Laboratory data

In the laboratory, LaHg2 (C32, P6/mmm, 3 atoms per cell) shows a unit cell volume of 77 Å³.

In the laboratory, Na3B7O12 (P-1, Z = 2, diffraction) shows a unit cell volume of 464 Å³.

According to lab measurements, H7PdC5SN3Cl2O (P212121, Z = 4, 294 K, diffraction) has a unit cell volume of 969 Å³.

In the laboratory, HfTe2 (P-3m1, Z = 1) shows a unit cell volume of 90 Å³.

According to lab measurements, Ta3Si (Ti3P type, P42/n, 32 atoms per cell) has a unit cell volume of 537 Å³.

According to lab measurements, CsSnCl3 (Pm-3m, 5 atoms per cell, powder XRD) has a unit cell volume of 175 Å³.

In the laboratory, TbB4 (ThB4 type, P4/mbm, 20 atoms per cell, neutron powder diffraction) shows a unit cell volume of 204 Å³.

In the laboratory, CaO (Fm-3m, Z = 4, diffraction) shows a unit cell volume of 111 Å³.